Calculated properties

Boltzmann equation in the hybrid HSE06 predicts that Al₄MgP₆Si (C222, #21) (temperature: 300) has an average κ_L at 300 K (HSE06, BTE) of 48.67 W m-1 K-1, a phonon thermal conductivity κ_ph in the direction where it is lowest, from the Boltzmann equation with HSE06 at 300 K of 42.56 W m-1 K-1, a ratio of largest to smallest principal lattice thermal conductivity at 300 K from the phonon Boltzmann equation at the HSE06 level of 1.22, a mode-averaged relative phonon linewidth ⟨Γ/ω⟩ (HSE06 + BTE, 300 K) of 0.36 % and a coherence fraction κ_C/κ_L at 300 K (HSE06, BTE) of 0.61 %.
DFT (r2SCAN) predicts that 189Os Mössbauer spectroscopy of Li₈O₆Os (P-1, #2) has a δ(Os) relative to the ¹⁸⁹Ir source of 0.99 mm/s.
DFT (r2SCAN) predicts that GeHfN₄Sn₂ (Cm, #8) has a direction-averaged hole mass m_h (harmonic mean) of 0.538 m_0.
hybrid DFT (HSE06) predicts that Cl₄LiNa₃ (Imm2, #44) has a longitudinal sound velocity v_l (polycrystalline) of 4.055 km/s, an aggregate shear-wave velocity V_S of 1.862 km/s and a Debye temperature from elastic constants of 212.1 K.
SG4 predicts that BeS₂Zn (I-42d, #122) has a lowest ω_opt(Γ) (< 0 if imaginary) of 108.9 1/cm.
DFT (r2SCAN) predicts that CoGaMn₂ (Imm2, #44) has a volume of 13.1 Å³ per atom.
DFT (r2SCAN) predicts that La2ScPd4Sb3 (P-4m2) has a lightness in the CIE L*a*b* color space of 72, a color coordinate a* of 3, a b* of -1 and a CIELAB chroma C* of 3.
DFT (r2SCAN) predicts that Li₃O₄Rh (C2/m, #12) has a largest on-site spin moment (sphere-integrated) of 0.86 μ_B.
r²SCAN+rVV10 predicts that Bi₃I₄LaO₄ (Amm2, #38) has an energy above the hull (EAH) of 5 meV atom⁻¹, an E_coh of 4.02 eV/atom, a density of 7.40 g cm⁻³ and a spin-orbit-corrected formation energy per atom of -1.476 eV/atom.
r²SCAN+rVV10 predicts that C₈H₁₂Ag₂N₄O₆S (C2/c, #15) has an average electron effective mass of 1.80 m_0.
PBEsol+U gives Cr₂MgO₅ (Cmcm, #63) an electronic DOS in a window of about ±0.4 eV centered on the Fermi energy of 0.254 states/eV per atom, a spin polarization near E_F of 100 % and a largest local spin magnetic moment μ_spin of 1.768 μ_B.
DFT (r2SCAN) gives CsCl-type AuTm a K_0 of 104 GPa.
DFT (r2SCAN) gives AcAmN₂ (R-3m, #166) a σ_abs/V for a small spherical nanoparticle in water at λ = 400–700 nm of 19 μm²/μm³ and a σ_abs/V for a small spherical nanoparticle in water at λ = 700–1350 nm of 10 μm²/μm³.
DFT (PBEsol) predicts that HfO₈Sn₃ (P-4m2, #115) (-0.5% uniaxial strain along [001]) has a lowest ω_opt(Γ) (< 0 if imaginary) of 43.70 1/cm, a mean electronic dielectric constant ε_∞ of 4.194, a long-wavelength index of refraction (isotropic average) of 2.048 and a birefringence (n_e − n_o) of 0.021.
r²SCAN+D3(BJ) predicts that BiMoSb (I4/mmm, #139) (+0.5% biaxial strain in the (001) plane) has a lattice constant a of 3.247 Å, a c-axis length of 28.67 Å, a density of 9.377 g cm⁻³, an average nearest-neighbor distance ⟨d_NN⟩ of 2.869 Å, a minimum first-shell distance around Mo of 2.654 Å and a maximum distance from Mo to its first-shell neighbors of 3.247 Å.
DFT (PBEsol) predicts that RbSe3Br (R3m) has a lowest ω_opt(Γ) (< 0 if imaginary) of -38.76 1/cm.
In the lab, InN (F-43m) shows a highest zone-centre phonon of 457 cm⁻¹ (film, Raman scattering). PET-OMAD-S (machine-learned potential) predicts that B1 InN (+0.5% uniaxial strain along [111]) (remark: without LO-TO splitting) has a maximum zone-center phonon frequency (no LO-TO splitting) of 292 1/cm.
DFT (r2SCAN) predicts that Ag₃Cu₂ (C2/m, #12) has a 450 nm reflectance of 62 %, a 550 nm reflectance of 78 %, a 633 nm reflectance of 88 % and a 650 nm reflectance of 90 %.
PET-MAD-S 1.6 (machine-learned potential) gives C₃Zr₂ (Cmcm, #63) a formation energy of -0.20 eV/atom.
DFT (r2SCAN) predicts that Sr2Zn3As2O2 (I4/mmm) has an energy separation between the two highest valence bands of 0.00 eV.
DFT (r2SCAN) gives AgO₈RbS₂ (P-1, #2) a volume of 14.8 Å³ per atom.
DFT (r2SCAN) gives Sr2BiGaO5 (Cmc21) a Ga 4p orbital occupancy per atom of 0.8, a mean energy of the filled gallium 4p states measured from the valence band edge of -3.74 eV, an O 2p orbital occupancy per atom of 5.1 and a mean energy of the filled oxygen 2p states measured from the valence band edge of -2.37 eV.
DFT (r2SCAN) predicts that Er₅O₁₂Rh₂ (C2/m, #12) has a formation energy of -2.93 eV/atom.
DFT (r2SCAN) gives Ir₂O₆Sc (P-31m, #162) a modulus of rigidity (G) of 51.5 GPa, an E-modulus of 141 GPa, a Poisson's coefficient ν of 0.37, a density of 8.56 g cm⁻³, a modulus of hydrostatic compression of 182 GPa and a universal anisotropy factor A_U of 1.9.
r²SCAN+rVV10 gives a random solid solution of Sn₀.₅Y₀.₅Te (Fm-3m, #225) (remark: The cell didn't keep the structure that is given, since its atoms moved up to 3.8 Å from their sites and it was strained by 8%, so its values are those of a distorted form) a mean bond length d_av(Sn–Te) of 3.73 Å and a mean bond length d_av(Y–Te) of 3.17 Å.
DFT (r2SCAN) gives NaInGeF6 (P312) (on the lattice of NaInSnF6) (remark: without LO-TO splitting) a maximum zone-center phonon frequency (no LO-TO splitting) of 587 1/cm.
r²SCAN+rVV10 predicts that As₂InK₃ (Ibam, #72) has a V_zz at the In nucleus of 0.56 ×10²¹ V/m², an indium electric field gradient (EFG) asymmetry parameter of 0.81, an In NQCC (absolute value) of 10.5 MHz, a max. NQR freq. (In) of 1.65 MHz, a V_zz at the As nucleus of -16.2 ×10²¹ V/m² and an arsenic electric field gradient (EFG) asymmetry parameter of 0.03.
r²SCAN + spin-orbit coupling predicts that hole transport in BiO₆Re₂ (C2/c, #15) (remark: The undoped crystal's own electrons and holes change the coefficient by 10 μV/K or more up to 10²¹ per cm³ at 300 K, up to 10²¹ at 600 K and up to 10²¹ at 900 K, and the second set's often at heavier doping and lower temperature too. Those values, of which some even have their sign reversed, hang on the overlap, and on giving electrons and holes the same relaxation time. r2SCAN can close a real gap. HSE06 gives these bands no gap) has an absolute Seebeck coefficient S(T = 600 K) at doping level N = 1e+18 cm⁻³ of -14 μV/K, an absolute Seebeck coefficient S(T = 600 K) at doping level N = 1e+19 cm⁻³ of -14 μV/K, an absolute Seebeck coefficient S(T = 600 K) at doping level N = 1e+20 cm⁻³ of -15 μV/K and an absolute Seebeck coefficient S(T = 600 K) at doping level N = 1e+21 cm⁻³ of -21 μV/K.
r²SCAN+rVV10 predicts that In4Se5S (C2/m) has a closest In–Se contact distance of 2.63 Å and a closest In–S contact distance of 2.79 Å.
r²SCAN+rVV10 predicts that C₉H₁₃ClN₂O₅ (P-1, #2) has a V_zz at the Cl nucleus of 0.39 ×10²¹ V/m², a chlorine electric field gradient (EFG) asymmetry parameter of 0.96, a Cl NQCC (absolute value) of 0.775 MHz and a max. NQR freq. (Cl) of 0.444 MHz.
DFT (r2SCAN) gives BiGa₂Y (P4/mmm, #123) a volume of 23.1 Å³ per atom.
hybrid DFT (HSE06) predicts that AlBaSr₂ (P4mm, #99) has a K_0 of 16 GPa.